Q: What does r²SCAN give for Au4CrPd3 [Immm, No. 71]?
A: The average volume per atom is 16 Å^3/atom.

Q: What does r2SCAN+rVV10 give for GaGeAsSe [R3m]?
A: The average volume per atom is 25 Å^3/atom.

Task: estimate the r²SCAN result for Fe4MnV [F-43m, No. 216] (remark: doubtful).
Answer: average volume per atom 13 Å^3/atom

Q: What does r2SCANh give for GeNa2Sr [Fm-3m, No. 225]?
A: The average volume per atom is 26 Å^3/atom.

Task: estimate the MACE-MPA-0+D3(BJ) (machine-learned potential) result for RbLiBr2 [Immm].
Answer: average volume per atom 31 Å^3/atom
Experimentally, RbLiBr2 (Cmcm) has a volume of 31.56 Å³/atom (diffraction).

Q: What does rVV10 give for Co2FeNb [P4/mmm, No. 123] (remark: not the ground state)?
A: The average volume per atom is 13 Å^3/atom.

Task: estimate the r²SCAN result for GeO8Zr3 [I-42m, No. 121] (P = 4.5 GPa).
Answer: average volume per atom 11 Å^3/atom
Experiment gives GeO8Zr3 (I-42m) at ambient pressure a volume of 10.91 Å³/atom (diffraction).

Task: estimate the r²SCAN result for BNi6Sc2 [Fm-3m, No. 225].
Answer: average volume per atom 12 Å^3/atom

Q: What does MS-PBEl give for TaVPt6 [Cmmm] (+2.4% biaxial strain in the (001) plane)?
A: The average volume per atom is 15 Å^3/atom.

Task: estimate the r²SCAN result for Rh3Sc2Si [R-3m, No. 166].
Answer: average volume per atom 16 Å^3/atom

Q: What does r²SCAN give for CoCr2Ir8 [C2/m, No. 12]?
A: The average volume per atom is 14 Å^3/atom.

Task: estimate the r²SCAN result for B2RhRu2Y [Cmmm, No. 65].
Answer: average volume per atom 13 Å^3/atom

Q: What does r2SCAN+rVV10 give for Ti2NiPd5 [I4/mmm]?
A: The average volume per atom is 14 Å^3/atom.

Task: estimate the rVV10 result for CH3F [P21/c, No. 14].
Answer: average volume per atom 9 Å^3/atom

Task: estimate the HSE result for Na5Al3F14 [P4/mnc].
Answer: average volume per atom 12 Å^3/atom
Measurements on it find a volume of 11.63 Å³/atom (diffraction).

Q: What does r²SCAN give for W [Im-3m]?
A: The average volume per atom is 16 Å^3/atom.
Experimentally, it has a volume of 15.85 Å³/atom (diffraction).

Q: What does r²SCAN give for CrMoVW2 [P21/m, No. 11]?
A: The average volume per atom is 14 Å^3/atom.

Q: What does rev-vdW-DF2 give for 3R-S2Ta [R3m, No. 160] (ε_[1-100] = +0.5%, uniaxial)?
A: The average volume per atom is 19 Å^3/atom.
Measurements on unstrained S2Ta (Fmm2) find a volume of 35.06 Å³/atom (diffraction).

Q: What does r²SCAN give for Zr2PtGa3 [Fmmm]?
A: The average volume per atom is 17 Å^3/atom.

Q: What does r2SCAN+rVV10 give for Be6CuHg32SbSe40 [P2, No. 3] (without spin polarization)?
A: The average volume per atom is 26 Å^3/atom.

Task: estimate the PET-OMat-S (machine-learned potential) result for Ga2S2Se2Sr [Cccm, No. 66].
Answer: average volume per atom 26 Å^3/atom

Task: estimate the r²SCAN result for A15 BiNb3.
Answer: average volume per atom 19 Å^3/atom

Q: What does r²SCAN give for BaThIr2Si6 [P4mm]?
A: The average volume per atom is 18 Å^3/atom.

Task: estimate the PET-OMat-S (machine-learned potential) result for ordered NiGe0.5Si0.5 [Pmn21, No. 31].
Answer: average volume per atom 13 Å^3/atom

Q: What does r²SCAN give for K2O6TaZr [Fm-3m, No. 225] (biaxial ε∥ = +1.5%, (001) plane)?
A: The average volume per atom is 14 Å^3/atom.

Task: estimate the r²SCAN result for InN2Sr2 [Cmce, No. 64].
Answer: average volume per atom 20 Å^3/atom

Task: estimate the Stillinger-Weber (force field) result for ordered HgSe0.4Te0.6 [R3m, No. 160].
Answer: average volume per atom 31 Å^3/atom

Task: estimate the PET-OMAD-S (machine-learned potential) result for In3La3S4Se2 [P1, No. 1].
Answer: average volume per atom 28 Å^3/atom

Q: What does GGA-PBEsol give for K6OSSe [P-3m1, No. 164] (2/2 superlattice)?
A: The average volume per atom is 27 Å^3/atom.

Task: estimate the r²SCAN result for VCrGe [Pnma].
Answer: average volume per atom 14 Å^3/atom

Task: estimate the r2SCAN+rVV10 result for Bi2CdRb2Sr [Pmc21, No. 26].
Answer: average volume per atom 37 Å^3/atom

Task: estimate the r2SCAN+rVV10 result for C8H8Cl2CuNO2 [P-1, No. 2].
Answer: average volume per atom 11 Å^3/atom
Measurements on C8H8Cl2CuNO2 (P-1) find a volume of 11.33 Å³/atom (296 K, diffraction).